Simulation summary

| Crystal | Symmetry | Method | Remark | Result | measured |
|---|---|---|---|---|---|
| GaTe | R3m, #160 | HSE06 | - | high-frequency dielectric constant 8.25; refractive index n 2.87; n_max − n_min 0.411; normal-incidence reflectance below the band gap 0.234; electronic part of the polarisability (α_el) 10.3 Å³ per formula unit | GaTe (C2/m): electronic permittivity = 6.2 |
| Ni2CaO4 | C2/c, #15 | r2SCAN+U and HSE06 | - | high-frequency dielectric constant 5.72; ionic dielectric constant 9.20; refractive index n 2.39; n_max − n_min 0.283; normal-incidence reflectance below the band gap 0.168; electronic part of the polarisability (α_el) 11.3 Å³ per formula unit | - |
| ScSe2 | P-1, #2 | r2SCAN and r2SCAN+rVV10 | - | high-frequency dielectric constant 8.74; ionic dielectric constant 6.88; refractive index n 2.96; n_max − n_min 0.772; normal-incidence reflectance below the band gap 0.244; electronic part of the polarisability (α_el) 13.0 Å³ per formula unit | - |
| Sm2CoMnO6 | P21/c | r2SCAN+U and HSE06 | - | high-frequency dielectric constant 5.66; ionic dielectric constant 12.0; refractive index n 2.38; n_max − n_min 0.041; normal-incidence reflectance below the band gap 0.166; electronic part of the polarisability (α_el) 16.5 Å³ per formula unit | - |
| SrBiO5N | Cm, #8 | r2SCAN | - | high-frequency dielectric constant 3.43; ionic dielectric constant 6.38; refractive index n 1.85; n_max − n_min 0.135; normal-incidence reflectance below the band gap 0.089; electronic part of the polarisability (α_el) 12.8 Å³ per formula unit | - |
| SiSe | Cmc2_1, #36 | HSE06 | - | high-frequency dielectric constant 6.92; refractive index n 2.63; n_max − n_min 0.450; normal-incidence reflectance below the band gap 0.202; electronic part of the polarisability (α_el) 7.73 Å³ per formula unit | - |
| Tb3WO9B | P6_3, #173 | HSE06 | - | high-frequency dielectric constant 3.93; refractive index n 1.98; n_max − n_min 0.023; normal-incidence reflectance below the band gap 0.108; electronic part of the polarisability (α_el) 19.7 Å³ per formula unit | - |
| AgRb2I3 | Pnma, #62 | r2SCAN and r2SCAN+rVV10 | - | high-frequency dielectric constant 3.36; ionic dielectric constant 2.24; refractive index n 1.83; n_max − n_min 0.039; normal-incidence reflectance below the band gap 0.086; electronic part of the polarisability (α_el) 25.7 Å³ per formula unit | - |
| VLaF5 | C2/c, #15 | HSE06 | - | high-frequency dielectric constant 2.20; refractive index n 1.48; n_max − n_min 0.038; normal-incidence reflectance below the band gap 0.038; electronic part of the polarisability (α_el) 8.06 Å³ per formula unit | - |
| KSbF6 | P4_2/mcm, #132 | r2SCAN | has imaginary modes | high-frequency dielectric constant 1.89; ionic dielectric constant 3.99; refractive index n 1.38; n_max − n_min 0.003; normal-incidence reflectance below the band gap 0.025; electronic part of the polarisability (α_el) 7.28 Å³ per formula unit | - |
| Na2ZrGe2O7 | P-1 | HSE06 | - | high-frequency dielectric constant 3.01; refractive index n 1.74; n_max − n_min 0.064; normal-incidence reflectance below the band gap 0.072; electronic part of the polarisability (α_el) 15.5 Å³ per formula unit | - |
| CuPt-ordered InGaAs2 | R3m | HSE06 | - | high-frequency dielectric constant 11.7; refractive index n 3.42; n_max − n_min 0.026; normal-incidence reflectance below the band gap 0.299; electronic part of the polarisability (α_el) 18.9 Å³ per formula unit | - |
| Ga2FeS4 | I-4, #82 | HSE06 | - | high-frequency dielectric constant 5.57; refractive index n 2.36; n_max − n_min 0.057; normal-incidence reflectance below the band gap 0.164; electronic part of the polarisability (α_el) 21.4 Å³ per formula unit | - |
| Cu2BaO2 | I4_1/amd, #141 | HSE06 | - | high-frequency dielectric constant 4.73; refractive index n 2.18; n_max − n_min 0.019; normal-incidence reflectance below the band gap 0.137; electronic part of the polarisability (α_el) 10.9 Å³ per formula unit | - |
| Ho2Te4O11 | C2/c | r2SCAN | - | high-frequency dielectric constant 4.42; ionic dielectric constant 17.9; refractive index n 2.10; n_max − n_min 0.285; normal-incidence reflectance below the band gap 0.126; electronic part of the polarisability (α_el) 31.0 Å³ per formula unit | - |
| AgBO2 | Cc, #9 | r2SCAN | - | high-frequency dielectric constant 3.30; ionic dielectric constant 2.49; refractive index n 1.82; n_max − n_min 0.138; normal-incidence reflectance below the band gap 0.084; electronic part of the polarisability (α_el) 5.91 Å³ per formula unit | - |
| PtTl2Cl6 | Fm-3m, #225 | HSE06 | - | high-frequency dielectric constant 4.11; refractive index n 2.03; n_max − n_min 0.000; normal-incidence reflectance below the band gap 0.115; electronic part of the polarisability (α_el) 27.7 Å³ per formula unit | - |
| CrMg2BiO6 | Cmcm, #63 | HSE06 | - | high-frequency dielectric constant 3.69; refractive index n 1.92; n_max − n_min 0.161; normal-incidence reflectance below the band gap 0.099; electronic part of the polarisability (α_el) 14.9 Å³ per formula unit | - |
| Ca2Nb2O7 | C2/m | HSE06 | - | high-frequency dielectric constant 3.21; refractive index n 1.79; n_max − n_min 0.088; normal-incidence reflectance below the band gap 0.080; electronic part of the polarisability (α_el) 17.8 Å³ per formula unit | Ca2Nb2O7 (P21): refractive index = 1.97 (single crystal, least principal value) |
| AgCuFe2O4 | P-6m2 | r2SCAN+U and HSE06 | - | high-frequency dielectric constant 6.15; ionic dielectric constant 7.38; refractive index n 2.48; n_max − n_min 0.165; normal-incidence reflectance below the band gap 0.181; electronic part of the polarisability (α_el) 14.4 Å³ per formula unit | - |
| As2Se3 | P-1, #2 | r2SCAN and r2SCAN+rVV10 | - | high-frequency dielectric constant 7.61; ionic dielectric constant 1.45; refractive index n 2.76; n_max − n_min 0.360; normal-incidence reflectance below the band gap 0.219; electronic part of the polarisability (α_el) 22.8 Å³ per formula unit | As2Se3 (amorphous): refractive index = 2.83; As2Se3 (phase not stated): electronic permittivity = 10.5 (along a, 300 K) |
| Ca4LuO10B3 | Cm, #8 | r2SCAN | - | high-frequency dielectric constant 3.04; ionic dielectric constant 7.22; refractive index n 1.74; n_max − n_min 0.037; normal-incidence reflectance below the band gap 0.073; electronic part of the polarisability (α_el) 21.2 Å³ per formula unit | - |
| TaBiBa2O6 | R-3, #148 | HSE06 | - | high-frequency dielectric constant 4.82; refractive index n 2.20; n_max − n_min 0.020; normal-incidence reflectance below the band gap 0.140; electronic part of the polarisability (α_el) 21.1 Å³ per formula unit | - |
| NbBa2SbO6 | Pmmn, #59 | HSE06 | - | high-frequency dielectric constant 4.47; refractive index n 2.11; n_max − n_min 0.208; normal-incidence reflectance below the band gap 0.128; electronic part of the polarisability (α_el) 20.8 Å³ per formula unit | - |
| CrAlNiO4 | P4_122, #91 | HSE06 | - | high-frequency dielectric constant 3.98; refractive index n 1.99; n_max − n_min 0.003; normal-incidence reflectance below the band gap 0.110; electronic part of the polarisability (α_el) 8.10 Å³ per formula unit | - |
| NH4GdP4O12 | C2/c | HSE06 | - | high-frequency dielectric constant 2.58; refractive index n 1.61; n_max − n_min 0.006; normal-incidence reflectance below the band gap 0.054; electronic part of the polarisability (α_el) 19.9 Å³ per formula unit | - |
| AgBa3SbO6 | R-3c, #167 | r2SCAN | - | high-frequency dielectric constant 4.03; ionic dielectric constant 11.1; refractive index n 2.01; n_max − n_min 0.077; normal-incidence reflectance below the band gap 0.112; electronic part of the polarisability (α_el) 22.2 Å³ per formula unit | - |
| Al2Sr3O6 | I4/mmm, #139 | HSE06 | - | high-frequency dielectric constant 3.29; refractive index n 1.81; n_max − n_min 0.009; normal-incidence reflectance below the band gap 0.084; electronic part of the polarisability (α_el) 14.7 Å³ per formula unit | Al2Sr3O6 (Pa-3): refractive index = 1.728 (powder, at 589 nm, grain immersion) |
| GaScNiO4 | Imma, #74 | r2SCAN+U and HSE06 | - | high-frequency dielectric constant 3.99; ionic dielectric constant 7.42; refractive index n 2.00; n_max − n_min 0.038; normal-incidence reflectance below the band gap 0.111; electronic part of the polarisability (α_el) 9.02 Å³ per formula unit | - |
| MgGeO3 | P21/m | HSE06 | - | high-frequency dielectric constant 2.86; refractive index n 1.69; n_max − n_min 0.085; normal-incidence reflectance below the band gap 0.066; electronic part of the polarisability (α_el) 5.42 Å³ per formula unit | MgGeO3 (phase not stated): refractive index = 1.755 (at 589 nm, middle principal value) |
| Se2F | P1 | HSE06 | - | high-frequency dielectric constant 6.30; refractive index n 2.51; n_max − n_min 1.180; normal-incidence reflectance below the band gap 0.185; electronic part of the polarisability (α_el) 10.1 Å³ per formula unit | - |
| Dy3NTe3 | P2_1/c, #14 | r2SCAN and r2SCAN+rVV10 | - | high-frequency dielectric constant 8.56; ionic dielectric constant 10.1; refractive index n 2.93; n_max − n_min 0.176; normal-incidence reflectance below the band gap 0.241; electronic part of the polarisability (α_el) 33.3 Å³ per formula unit | - |